Crystal & Space group & Functional & Bulk modulus [GPa] & experiment \\
\hline
SnCoTh & P-62m, hexagonal & DFT-PBEsol & 124 & - \\
SnInAgZr & Pmmm, orthorhombic & DFT-r2SCAN & 95 & - \\
Zn4PdCa5 & P4/mmm, tetragonal & DFT-r2SCAN & 41 & - \\
InCoIrLu & F-43m, cubic & DFT-PBEsol & 160 & - \\
V4Al6Ca5O24 & I4122, tetragonal & DFT-r2SCAN & 131 & - \\
CoNiZnGa & I-4m2 & DFT-PBEsol & 186 & - \\
C7H6Cl2O3S & P-1, triclinic & r2SCAN+rVV10 & 14 & - \\
NbBa2As3 & Pnma, orthorhombic & r2SCAN+rVV10 & 41 & - \\
Ac2Ce2O7 & Fd-3m, cubic & r2SCAN+rVV10 & 139 & - \\
ZrMg2O4 & Imma, orthorhombic & PET-OMAD-S (machine-learned potential) & 138 & - \\
Bi2RuNiZr2 & I-42d, tetragonal & DFT-r2SCAN & 127 & - \\
Cu20Sr3Sb11 & F-43m, cubic & DFT-r2SCAN & 72 & - \\
ordered Mg0.25Zn0.75S0.5Se0.5 & Pm, monoclinic & DFT-PBEsol & 65 & - \\
IrGaO4 & P21/c, monoclinic & DFT-r2SCAN & 236 & - \\
CdGaO(BO3) & Ccc2 & DFT-r2SCAN & 101 & - \\
SrP3 & C2/m, monoclinic & r2SCAN+rVV10 & 54 & - \\
Cu2FeSnSe4 & I-42m & DFT-r2SCAN & 64 & - \\
Cu2CdVS2Se2 & Fmm2 & SevenNet-0 (machine-learned potential) & 59 & - \\
Ba2Cu2O3 & C2/m & DFT-r2SCAN & 52 & - \\
Y6Sb3As2Se & C2/m & r2SCAN+rVV10 & 74 & - \\
Ga8Pt6Si & R-3, rhombohedral & DFT-r2SCAN & 155 & - \\
Hf3ScCaN5 & P63mc, hexagonal & DFT-r2SCAN & 216 & - \\
La6P2TeSe3 & C2/m & r2SCAN+rVV10 & 72 & - \\
ReCuO4 & Cmcm, orthorhombic & r2SCAN+U & 29 & ReCuO4 (I41cd): bulk modulus 26 GPa (295 K, synchrotron X-ray diffraction in a diamond anvil cell with helium) \\